DFT results

At the r2SCAN meta-GGA level, substitutional bromine on the tellurium site (next to 3 Bi) in a sheet of BiGeScTe<sub>4</sub> (on 1 of 16 sublattice sites) (remark: doubtful) shows an electron work function of 5.13 eV. At the EAM (force field) level, tetragonal AuCu<sub>3</sub> [I4/mmm] (+3% [001] uniaxial strain) shows a mean atomic volume of 13.1 Å³/atom. As measured, unstrained AuCu3 (Pm-3m) has a volume of 13.08 Å³/atom (diffraction). According to DFT (PBEsol), orthorhombic Mo<sub>6</sub>TaZr [Amm2] has a compression modulus of 240 GPa. According to HSE06 + spin-orbit coupling, the Ga<sub>0.3125</sub>In<sub>0.6875</sub>As/aluminum antimonide heterojunction (substrate: GaSb(110)) has a barrier height for electrons going from Ga0.3125In0.6875As to AlSb of 1.49 eV, a barrier height for holes going from Ga0.3125In0.6875As to AlSb of -0.139 eV, a computed energy gap of Ga0.3125In0.6875As of 0.0788 eV and a computed energy gap of AlSb of 1.43 eV.